DFT results

Crystal & Symmetry & Case & measured & Method & Remark & Result \\
\hline
monoclinic IrBiO$_4$ & P2$_1$/c & - & - & r2SCAN & - & width of the spectral range with hyperbolic behavior 0.00 eV; C* value in CIELAB colour space 7; lightness L* 50; red–green coordinate a* 1; CIELAB b* -7; plasma energy (minimum over polarisation directions) 0.89 eV \\
hexagonal Co$_6$TiGe$_6$ & P6/mmm & - & - & r2SCAN & - & magnetic moment per atom 0.00 Bohr magnetons per atom \\
rhombohedral PtRh & R-3m & - & - & r2SCAN & - & mean atoms-in-molecules (AIM) basin volume for Rh 13.7 Å³; mean atoms-in-molecules (AIM) basin volume for Pt 15.4 Å³ \\
trigonal Ga$_6$Hf$_{10}$N & P-31m & - & - & r2SCAN & - & E$_{form}$ -0.72 eV per atom \\
Bi6TiV2O16 & C2 & - & - & r2SCAN & - & magnitude of e²qQ/h at the V site 4.51 MHz; V NQR frequency ν$_{NQR}$ (highest line) 0.887 MHz \\
tetragonal CaAs$_2$F$_{12}$ & P-4m2 & negative charge carriers (e⁻) & - & HSE06+SOC & - & S at carrier concentration 1e+18 cm⁻³ and T = 900 K -606 μV K⁻¹; S at carrier concentration 1e+19 cm⁻³ and T = 900 K -408 μV K⁻¹; S at carrier concentration 1e+20 cm⁻³ and T = 900 K -217 μV K⁻¹; S at carrier concentration 1e+21 cm⁻³ and T = 900 K -67 μV K⁻¹ \\
tetragonal Ni$_2$MgGe$_2$ & I4/mmm & - & - & Meep, on r²SCAN & - & wire-grid PER at 248 nm 24.3 dB; wire-grid transmittance T at λ = 248 nm 45 % \\
monoclinic CuSbF$_5$ & C2/c & - & - & r²SCAN+rVV10 shifted to the HSE06 gap & - & lowest photon energy with direct absorption coefficient α$_{dir}$ ≥ 1 μm⁻¹ 4.61 eV; computed absorption threshold measured from the band-gap energy 0.09 eV; lowest photon energy with direct absorption coefficient α$_{dir}$ ≥ 10 μm⁻¹ 5.05 eV; optical absorption coefficient for vertical transitions at a wavelength of 589 nm 0.00 per μm; ideal PCE at 0.5 μm absorber thickness (direct transitions only) 0.0 % \\
tetragonal SnMoW & I4/mmm & - & - & PBEsol & without LO-TO splitting & highest Γ-point phonon frequency 250 cm⁻¹ \\
monoclinic Sn$_5$Co$_2$La$_4$ & C2/m & (001) face, outermost layer Sn, subsurface 2 La & - & r2SCAN & - & local magnetic moment of the topmost Co atoms 1.67 μ_B \\
KIn2GaBr4 & P2/m & - & - & r²SCAN+rVV10 shifted to the HSE06 gap & - & refractive index (589 nm, 31° from c) 2.42; RI at 589 nm (vibration direction 50° from a) 2.45; refractive index at 589 nm for light polarized along b 2.48 \\
cubic SrF$_2$(110)/tetragonal Ba$_2$CaWO$_6$(001), coincidence cell 3 & - & - & - & r²SCAN+rVV10 with HSE06 band edges & - & valence-band edge of SrF$_2$ above that of Ba$_2$CaWO$_6$ -2.90 eV; conduction-band edge of SrF$_2$ above that of Ba$_2$CaWO$_6$ 1.93 eV \\
orthorhombic PtNi$_3$Co$_4$ & Pmma & - & - & r2SCAN & - & Co 3d PDOS at E$_F$ (states/eV/Co atom) 0.69; Ni 3d PDOS at E$_F$ (states/eV/Ni atom) 0.44; Pt 5d PDOS at E$_F$ (states/eV/Pt atom) 0.23 \\
triclinic Pb$_3$P$_4$O$_{13}$ & P-1 & - & volume = 13.81 Å³/atom (diffraction) & r2SCAN & - & mean atomic volume 13.9 Å³/atom \\
monoclinic Sn$_2$TlKCl$_6$ & C2/c & - & - & r²SCAN+rVV10 & - & distance to the convex hull 33 meV/atom; cohesive energy 3.23 eV per atom; mass density 3.96 g/cm³; spin-orbit-corrected formation energy per atom -1.398 eV per atom \\
orthorhombic La$_6$Ge$_2$Si & Immm & - & - & r2SCAN & - & 4p-projected electron count per Ge site in the occupied bands 2.8; occupied Ge 4p band center relative to the Fermi level -2.15 eV; 3p-projected electron count per Si site in the occupied bands 2.9; occupied Si 3p band center relative to the Fermi level -1.88 eV \\
rhombohedral In$_4$AuNi$_2$ & R-3m & - & - & r2SCAN & metallic, and in good metals electrons carry most of the heat & bulk modulus divided by modulus of rigidity 3.31; longitudinal sound velocity 3.73 km s⁻¹; shear sound velocity 1.73 km s⁻¹; mean sound velocity v$_m$ 1.95 km s⁻¹; Debye temperature 215 K; κ$_{min}$ 0.55 W/mK \\
triclinic CuKP$_3$O$_9$ & P1 & - & - & r2SCAN & - & m$_h$ at 20° to [001] 22 m₀; hole eff. mass (17° from [1−11]) 40 m₀ \\
rhombohedral ordered Ta$_{0.5}$Nb$_{0.5}$C & R3m & - & - & r2SCAN & - & absorption cross section per unit volume of a small sphere in water from 400 to 700 nm 9.6 μm²/μm³; absorption cross section per unit volume of a small sphere in water from 700 to 1350 nm 2.0 μm²/μm³ \\
monoclinic C$_5$H$_{12}$ClNO & P2$_1$/c & - & - & r²SCAN+rVV10 shifted to the HSE06 gap & - & zero-frequency electronic refractive index 1.62; optical permittivity ε$_{opt}$ 2.63; refractive index at 589 nm 1.63; long-wavelength refractive-index anisotropy 0.031; Δn(589 nm) 0.032; V-number 66 \\
monoclinic Sn$_3$MnBr$_6$Cl$_2$ & C2/m & - & - & r²SCAN+U+rVV10 & - & mean atomic volume 31.3 Å³/atom \\
trigonal TiZrSbP & P-3m1 & - & - & r2SCAN & - & elastic shear modulus 71.2 GPa; modulus of elasticity 178 GPa; Poisson's ratio σ 0.25; mass density 6.16 g/cm³; inverse volume compressibility 120 GPa; A$_U$ 0.77 \\
bixbyite In$_2$O$_3$ & - & substitutional vanadium on the indium site, Wyckoff 24d, x = 0.28, y = 0, z = 0.25, optimal growth conditions for forming this defect & - & r²SCAN with HSE06 band edges & further charges may be stable & defect formation energy at the valence band maximum (q = +2) -4.15 eV \\
monoclinic TiCoYI$_7$ & C2/m & - & - & r²SCAN+U+rVV10 & - & mass density 4.93 g/cm³; energy relative to the most stable decomposition products 46 meV/atom \\